ZnGe0.357Si0.643As2 (space group I-42d), random alloy | r²SCAN | atomic volume 21.8 Å³/atom
barium yttrium telluride BaY2Te4 (space group Cmcm) | r²SCAN+rVV10 | atomic volume 35.4 Å³/atom [experiment: BaY2Te4 (Pnma): volume = 34.95 Å³/atom (diffraction)]
P4Se3 (space group Pnma) | r²SCAN+rVV10 | atomic volume 28.2 Å³/atom
intermetallic Sr2Rh3Ir (space group R-3m) | r²SCAN | atomic volume 19.0 Å³/atom
Ba6BiSe2I3 (space group C2/m) | r²SCAN+rVV10 | atomic volume 40.8 Å³/atom
lutetium aluminum oxide Lu3AlO6 (space group R-3) | r²SCAN | atomic volume 12.4 Å³/atom
lanthanum cobalt germanide La4Co3Ge8 (space group Pmm2) | r²SCAN | atomic volume 20.5 Å³/atom
Si (space group C2/m), biaxial ε_∥ = +3%, (001) plane | spline MEAM (force field) | atomic volume 21.1 Å³/atom [experiment: unstrained Si (Fd-3m): volume = 20.02 Å³/atom (300 K, diffraction)]
Gd2SiI2 (space group P-3m1) | r²SCAN+rVV10 | atomic volume 33.2 Å³/atom
intermetallic La4ZnAl2 (space group R-3m) | r²SCAN+SOC | atomic volume 30.5 Å³/atom
intermetallic BaSrCa2Ni (space group P4/mmm) | r²SCAN | atomic volume 40.1 Å³/atom
NaAgO (space group Cmme) | r²SCAN | atomic volume 15.4 Å³/atom [experiment: NaAgO (I-4m2): volume = 17.37 Å³/atom (diffraction)]
Fe3PtPd2Ni2 (space group Amm2), +0.5% biaxial strain in the (010) plane | PET-OMat-S (machine-learned potential) | atomic volume 13.2 Å³/atom
C10H16O (space group P21) | r²SCAN+rVV10 | atomic volume 7.7 Å³/atom
intermetallic FeSnAl (space group I4mm) | LDA | atomic volume 14.8 Å³/atom
Li2AlBSe4 (space group I-4) | rVV10+U | atomic volume 21.0 Å³/atom
Li2CdSnTe3Se (space group Cm) | PBEsol | atomic volume 30.1 Å³/atom
ReSeTe (space group Pm) | optB88-vdW | atomic volume 24.4 Å³/atom
intermetallic FeIr3 (space group Pm-3m) | PET-OMat-S (machine-learned potential) (remark: not the ground state) | atomic volume 13.9 Å³/atom
TiRu3B2 (space group Cmc21) | r²SCAN | atomic volume 11.4 Å³/atom
Mg4Zn4S7Se (space group P3m1) | r²SCAN+SOC | atomic volume 21.5 Å³/atom
Lu2C3N6 (space group R-3c) | LDA | atomic volume 14.6 Å³/atom [experiment: volume = 15.13 Å³/atom (293 K, diffraction)]
C14H20N2O2S (space group P21) | r²SCAN+rVV10 | atomic volume 8.2 Å³/atom
antiperovskite Ba3SnO | MACE-MPA-0 (machine-learned potential) | atomic volume 33.2 Å³/atom [experiment: volume = 32.34 Å³/atom (diffraction)]